Simulation summary

We ran r2SCANh on monoclinic C5H5Cl3Hf [P21/m, No. 11] (at 1.5 GPa) and found that its calculated lowest direct band-gap energy E_dir is 4.921 eV.
We ran HISS on hexagonal BaNiO3 [P63mc, No. 186] (+3% uniaxial strain along [11-20]) and found that its calculated lowest direct band-gap energy E_dir is 3.731 eV.
Experiment gives MgZnO2 (alloy, P63mc) a band gap of 4.5 eV (film). When MgZnO2 [R3m] (+2.4% biaxial strain in the (10-10) plane) is calculated with DFT-PBEsol, the calculated lowest direct band-gap energy E_dir is 1.478 eV.
We ran DFT-HSE06 on tetragonal Sr2Ca2Sb2Se [I4/mmm, No. 139] and found that its calculated lowest direct band-gap energy E_dir is 1.587 eV.
We ran HSE06+D3 on LaFBr2 [P63/mmc] and found that its calculated lowest direct band-gap energy E_dir is 5.109 eV.
As measured, GaP (F-43m) has a smallest direct gap of 2.78 eV (298 K, at zone centre). When rhombohedral GaP [R-3m, No. 166] is calculated with GW (G0W0@PBE), the calculated lowest direct band-gap energy E_dir is 1.868 eV.
When cubic LiHfCoGe [F-43m, No. 216] (on the lattice of LiHfIrGe) is calculated with DFT-HSE06, the calculated lowest direct band-gap energy E_dir is 2.132 eV, the VRH shear modulus G is 58.69 GPa, the aggregate Young's modulus Y (VRH) is 142.7 GPa, the second-order elastic constant C11 is 145.5 GPa, the second-order elastic constant C12 is 52.81 GPa and the second-order elastic constant C44 is 68.74 GPa.
When BaAl2TiO6 [P4/mmm] (on the lattice of BaAl2HfO6) is calculated with LAK, the calculated lowest direct band-gap energy E_dir is 1.039 eV.
When WMo3Se8 [P-6m2] (-3% biaxial strain in the (0001) plane, other dimensions held) is calculated with HSE06+D3, the calculated lowest direct band-gap energy E_dir is 2.219 eV, the mh* (harmonic average over directions) is 0.659 m0, the energy relative to the unstrained structure is 30.31 meV atom⁻¹ and the average in-plane normal stress (+ tensile, − compressive) is -8.370 GPa.
We ran DFT-PBEsol on Al4SiGe3P4 [Cm] (-2% biaxial strain in the (001) plane) and found that its calculated lowest direct band-gap energy E_dir is 0.751 eV.
We ran GW (G0W0@r2SCAN) on the (11-20) rhombohedral Ba4SiGe surface [R-3m, No. 166] (11.1 Å film) and found that its calculated lowest direct band-gap energy E_dir is 0.500 eV.
When rhombohedral GaAl4PSb4 [R3m, No. 160] is calculated with HISS, the calculated lowest direct band-gap energy E_dir is 1.174 eV.